intermetallic LaZn₃ (space group #59)
functional: r2SCAN
La 5d PDOS per atom integrated over occupied states: 2.8
band center ε_5d − EF of occupied La states: -1.56 eV
La 4f PDOS per atom integrated over occupied states: 0.1
band center ε_4f − EF of occupied La states: -1.29 eV
Zn 3d PDOS per atom integrated over occupied states: 10
band center ε_3d − EF of occupied Zn states: -7.38 eV

Cs2CoFeSe4 (space group Fddd)
functional: r2SCAN+rVV10
EFG Vzz (Cs): 3.85 ×10²¹ V/m²
EFG asymmetry (Cs): 0.77
Cs quadrupolar coupling constant CQ (absolute value): 0.319 MHz
highest Cs NQR frequency: 0.064 MHz
EFG Vzz (Co): 12.3 ×10²¹ V/m²
EFG asymmetry (Co): 0.77

InGa₃O₆ (indium gallium oxide) (space group #2), F replacing O, atomic position 2i: 0.24, 0.32, 0.4
functional: HSE06
remark: further charges may be stable
(0/+) defect level above the top of the valence band: 3.73 eV
(0/+) defect level below the bottom of the conduction band: 0.03 eV

intermetallic MoAl₄ (space group #87)
functional: r2SCAN+D3(BJ)-ATM+SOC
mean density of states in a window of roughly ±0.2 eV centred on EF: 0.469 states/eV per atom

CsBiSe₂ (cesium bismuth selenide) (space group #160)
functional: r2SCAN+rVV10
energy above the hull (EAH): 8 meV atom⁻¹
E_coh: 3.10 eV per atom
density: 6.19 g cm⁻³
energy of formation including the spin-orbit interaction: -0.840 eV per atom

alpha-Ga2O3 (space group R-3c), +4.5% uniaxial strain along [1-100]
functional: r2SCAN
remark: without LO-TO splitting
maximum zone-center phonon frequency (no LO-TO splitting): 698 cm⁻¹
measured: Ga2O3 (corundum, R-3c): highest zone-centre phonon 686.7 cm⁻¹ (film, Raman scattering)

intermetallic Y₂Pt₂Au (space group #127)
functional: r2SCAN
EFG Vzz (Y): 6.01 ×10²¹ V/m²
EFG asymmetry (Y): 0.36

C4H6CuN8 (space group P21/c)
functional: r2SCAN+rVV10
average volume per atom: 10.8 Å³ per atom
measured: volume 11.93 Å³/atom (298 K, diffraction)

intermetallic RuNi₃Al₄ (space group #123)
functional: mBEEF
mean density of states in a window of roughly ±0.2 eV centred on EF: 0.332 states/eV per atom

Bi(HSeO3)(SeO3) (space group Cmc21)
functional: r2SCAN and r2SCAN+rVV10
remark: signs depend on the cell's orientation
electro-optic coefficient r33: -4.75 pm/V
electro-optic coefficient r42: -0.87 pm/V
electro-optic coefficient r23: -0.60 pm/V
electro-optic coefficient r13: -0.31 pm/V
electro-optic coefficient r51: 0.03 pm/V

KMnGeF₅ (space group #15)
functional: r2SCAN+U
Mn quadrupolar coupling constant CQ (absolute value): 30.9 MHz
highest Mn NQR frequency: 8.74 MHz
EFG Vzz (Ge): -10.1 ×10²¹ V/m²
EFG asymmetry (Ge): 0.38
Ge quadrupolar coupling constant CQ (absolute value): 48.1 MHz
highest Ge NQR frequency: 7.92 MHz

K₃MgBiCN₂ (space group #156)
functional: r2SCAN+rVV10
formation energy from the elements: -0.54 eV per atom

Y5Sb4Se (space group Immm)
functional: r2SCAN+rVV10
N_4d(EF) of Y in states/(eV·Y atom): 0.35
N_5s(EF) of Sb in states/(eV·Sb atom): 0.002
N_5p(EF) of Sb in states/(eV·Sb atom): 0.076
N_4p(EF) of Se in states/(eV·Se atom): 0.035

Al3InSb2Bi2 (space group Fmm2)
functional: r2SCAN
me*: 0.03 mₑ

ilmenite-type MgSnO3 (space group R-3), N on O's site
functional: r2SCAN with HSE06 band edges
number of unpaired electrons per defect of charge +3: 0.00
number of unpaired electrons per defect of charge +2: 1
number of unpaired electrons per defect of charge +1: 0.00
number of unpaired electrons per defect of charge 0: 1
number of unpaired electrons per defect of charge -1: 0.00

Al2B (space group P-3m1)
functional: r2SCAN
average volume per atom: 12.6 Å³ per atom

ZrRu₃C (zirconium ruthenium carbide) (space group #221)
functional: r2SCAN
centroid of the Zr-projected phonon DOS: 162 cm⁻¹
centroid of the Ru-projected phonon DOS: 182 cm⁻¹
centroid of the C-projected phonon DOS: 592 cm⁻¹

TaO₂(100) [P4₂/mnm] deposited on SrMg₂As₂(0001) [P-3m1]
functional: r2SCAN+rVV10
remark: this method failed a lab check: work of separation
work of separation W_sep: 0.96 J/m2

intermetallic Hf₂RuPd (space group #225)
functional: r2SCAN
interband imaginary permittivity ε″ at 3 eV: 11
interband imaginary permittivity ε″ at 5 eV: 14

intermetallic La₂Zn₃Ga₄Al (space group #115)
functional: r2SCAN
g(EF): 0.26 per eV per atom

orthorhombic perovskite BiInO₃ (space group #33)
functional: PBEsol
optical absorption threshold at 10 per micron: 3.031 eV
R(589 nm): 21.95 %
real refractive index (589 nm): 2.763
extinction coefficient at 589 nm: 0.000
real refractive index (193 nm): 1.918
extinction coefficient at 193 nm: 1.591

CoSn(10-10) [P6/mmm] deposited on AgGaSe₂(110) [I-42d], coincidence cell 2
functional: r2SCAN+rVV10
d_min (film–substrate): 2.30 Å
interface dipole Δ: -0.600 eV

Pb3O2(OH)2 (space group I-4)
functional: HSE06
calculated band gap: 3.29 eV

Heusler Co2TiAl (space group Fm-3m)
functional: r2SCAN
reflectivity (450 nm): 53 %
reflectivity (550 nm): 49 %
reflectivity (633 nm): 48 %
reflectivity (650 nm): 48 %